r²SCAN predicts that monoclinic SrScO2 (space group #12) has a magnetic moment of 0.01 μB/atom.
HSE06+D3 predicts that hexagonal Mn3Sn (space group #194) (remark: D3 may have made this false; in its own antiferromagnetic order) has a magnetic moment of 0.00 μB/atom.
r²SCAN predicts that RaGdF5 (space group C2/c) has a magnetic moment of 1.00 μB/atom.
r²SCAN predicts that tetragonal Fe2GeSi (space group #123) has a magnetic moment of 0.00 μB/atom. Measurements on FeSi0.5Ge0.5 (alloy, cubic FeSi type, P213) find a saturation moment per atom of 0.1 μB (polycrystal, 5 K, spontaneous moment, SQUID magnetometry).
r²SCAN gives orthorhombic Zr2CoAs (space group #38) a magnetic moment of 0.00 μB/atom.
optB88-vdW predicts that rhombohedral Ni2ZrSnO6 (space group #146) (alternating spin-up and spin-down (0001) planes) has a magnetic moment of 0.00 μB/atom.
r²SCAN predicts that YFe6Ge6 (space group Cmcm) has a magnetic moment of 0.00 μB/atom.
HSEsol predicts that hexagonal Fe3Sn (space group #194) (+1% equibiaxial strain in (10-10)) has a magnetic moment of 2.14 μB/atom. Experimentally, Fe3Sn (P63/mmc) has a net moment of 1.7 μB/atom (at 2 K, by SQUID magnetometry, on a single crystal).
r2SCAN+rVV10 predicts that NbNi3P3 (space group Cmcm) has a magnetic moment of 0.00 μB/atom.
DFT-LDA gives paramontroseite vanadium dioxide (uniaxial [001] strain of -2%) a magnetic moment of 0.33 μB/atom.
r2SCAN+U gives hexagonal K3Ni2SbO6 (space group #182) a magnetic moment of 0.00 μB/atom.
DFT-LDA predicts that tetragonal UNBr (uranium nitride bromide) (space group #129) has a magnetic moment of 0.67 μB/atom.
r2SCAN+rVV10 gives 2H-vanadium disulfide a magnetic moment of 0.00 μB/atom.
r2SCAN+rVV10 predicts that AgTeS2O8 (space group C2/m) has a magnetic moment of 0.00 μB/atom.
GGA-PBEsol predicts that orthorhombic Fe5B2 (space group #65) has a magnetic moment of 1.44 μB/atom.
r2SCAN+rVV10 gives tetragonal Ba2SrGaO (space group #123) a magnetic moment of 0.00 μB/atom.